Simulation summary

| compound | symmetry | case | functional | average volume per atom [Å³/atom] | observed |
|---|---|---|---|---|---|
| ReWS<sub>3</sub>Se | P3m1, no. 156 | - | HSE06+D3(BJ) | 17 | - |
| Hf<sub>3</sub>Zr | Pm-3m, no. 221 | - | SOGGA | 22 | - |
| Ca<sub>2</sub>Rh<sub>2</sub>SiGeN<sub>2</sub> | P2<sub>1</sub>/m, no. 11 | 2/2 superlattice | HISS | 16 | - |
| murdochite-type Ni<sub>6</sub>MnO<sub>8</sub> | - | - | r2SCAN+U | 10 | volume 9.60 Å³/atom (diffraction) |
| CaIn2PbBr6 | R3 | +3% uniaxial strain along [0001] | DFT (PBEsol) | 36 | - |
| In<sub>4</sub>AlGaP<sub>2</sub>As<sub>4</sub> | Cm, no. 8 | (001) plane strained biaxially by +0.75% | DFT (PBEsol) | 26 | - |
| SrLaTa2O3N3 | Pc | - | r2SCAN+rVV10 | 13 | - |
| Gd<sub>3</sub>Sc<sub>2</sub>S<sub>7</sub> | Cm, no. 8 | - | DFT (r2SCAN) | 22 | - |